At the DFT (PBEsol) level, CoCu [#221] shows a crystal density of 9.359 g/cm³, an average nearest-neighbor distance of 2.417 Å, a unit cell dimension a of 2.791 Å and a shortest interatomic distance involving Cu of 2.417 Å.
At the r2SCAN meta-GGA level, ScHf5Nb2Mn11 [#6] shows a crystal density of 9.23 g/cm³, an E_compound − E_competing phases of 43 meV/atom, a cohesive energy of 4.55 eV atom⁻¹ and a DOS at E_F of 0.71 per eV per atom.
At the r2SCAN meta-GGA level, GaMo3O6 [#2] shows a crystal density of 6.25 g/cm³, an E_compound − E_competing phases of 68 meV/atom, a cohesive energy of 5.56 eV atom⁻¹ and a DOS at E_F of 0.10 per eV per atom.
According to r2SCAN+rVV10, In3GaSb4 [#121] has a crystal density of 5.67 g/cm³, an E_compound − E_competing phases of 5 meV/atom and a cohesive energy of 2.97 eV atom⁻¹.
At the r2SCAN meta-GGA level, Ba2AuGa4Ge3 [P-4m2] shows a crystal density of 7.02 g/cm³.
According to r2SCAN meta-GGA, Hf2ZrSb [#63] has a crystal density of 10.50 g/cm³, an E_compound − E_competing phases of 8 meV/atom, a cohesive energy of 5.73 eV atom⁻¹ and a DOS at E_F of 0.78 per eV per atom.
Measurements on HgS (cinnabar, P3121) find a density of 8.1 g/cm³. At the DFT (PBEsol) level, wurtzite HgS [P63mc] shows a crystal density of 7.614 g/cm³, an average nearest-neighbor distance of 2.542 Å, a unit cell dimension a of 4.158 Å, a unit-cell edge length c of 6.778 Å and an average nearest-neighbor distance at the 4-coordinate S site of 2.545 Å.
At the r2SCAN+rVV10 level, glassy As0.23Sb0.34Se0.43 (remark: a learned potential made the glass) shows a volumetric mass density of 5.23 g/cm³.
At the r2SCAN+rVV10 level, glassy Si0.62Na0.2Li0.18O1.43 (remark: a learned potential made the glass) shows a volumetric mass density of 2.31 g/cm³.
At the r2SCAN meta-GGA level, melt-quenched amorphous Fe0.48Co0.22B0.3 (remark: a learned potential made the glass) shows a volumetric mass density of 7.40 g/cm³.
At the r2SCAN+rVV10 level, glassy Y0.5Si0.29Zr0.21O1.75 (remark: a learned potential made the glass) shows a volumetric mass density of 4.56 g/cm³.
At the r2SCAN+rVV10 level, glassy Ge0.29Si0.32Se0.39 (remark: a learned potential made the glass) shows a mass per unit volume of 4.036 g/cm³, an elastic modulus of 49.724 GPa, an average CN of 3.213, a mean nearest-neighbour bond distance of 2.392 Å and a formation energy relative to the pure elements of -0.105 eV atom⁻¹.
According to r2SCAN meta-GGA, MnPdGe [#189] has a crystal density of 8.42 g/cm³.
In the lab, CaCrF6 (R-3) shows a = 5.336, c = 14.153 Å (diffraction). According to r2SCAN meta-GGA, CaCrF6 [#148] has a crystal density of 2.991 g/cm³, an average nearest-neighbor distance of 1.879 Å, a unit-cell edge length c of 14.23 Å and an average nearest-neighbor distance at the 6-coordinate Ca site of 2.262 Å.
At the r2SCAN meta-GGA level, LiIn3 [Pnma] shows a crystal density of 5.84 g/cm³, an E_compound − E_competing phases of 45 meV/atom, a cohesive energy of 2.35 eV atom⁻¹ and a DOS at E_F of 0.33 per eV per atom.
According to r2SCAN meta-GGA, Na3Ru4O12 [#148] has a crystal density of 4.67 g/cm³, an E_compound − E_competing phases of 17 meV/atom, a cohesive energy of 4.58 eV atom⁻¹ and a DOS at E_F of 0.45 per eV per atom.